DFT results

| Crystal | Symmetry | System | Method | Remark | Theoretical band-gap energy [eV] | measured |
|---|---|---|---|---|---|---|
| Zn3Al | P-6m2 | - | HISS | - | 0.0 | - |
| BaNb₂O₆ | C222₁ | - | HSE06 | - | 4.5 | band gap 3.84 eV (powder, diffuse reflectance) |
| CsTbCdSe3 | Cmcm | on the r2SCAN+rVV10 structure | PBEsol with ACBN0's U's | 4f levels left out | 3.0 | band gap 2.6 eV (single crystal, (001) face) |
| NbMo₂O₆ | P4₂nm | - | HSE06 | - | 1.0 | - |
| Ge₂SiSe₆ | C2/c | - | HSE06 | - | 2.0 | - |
| In₂AsP | Cm | - | r2SCANh | - | 1.1 | - |
| Li₄ThU₃Se₈ | R3̄m | - | r²SCAN | - | 0.0 | - |
| MoRu₂Zn | Fm3̄m | - | r²SCAN | - | 0.0 | - |
| CuNiPtS4 | Imma | - | HSE06 | - | 0.0 | - |
| Ir₃Zn | I4/mmm | - | HSE06 | - | 0.0 | - |
| L12 ScAl3 | Pm-3m | - | r2SCAN+rVV10 | - | 0.0 | - |
| K₂SrCdBiSb | I2₁2₁2₁ | using the K₂CaCdBiSb cell parameters | HSE06 | - | 1.0 | - |
| Ag₄TeF₁₀ | I4/m | - | HSE06 | - | 0.4 | - |
| YTiRh₂ | P4/mmm | - | HSE06 | - | 0.0 | - |
| Na₂MnTeO₆ | R3 | ferromagnetically ordered | HSE06 | - | 3.9 | - |
| BiAsSe₃ | R3m | - | HSE06 | - | 0.8 | - |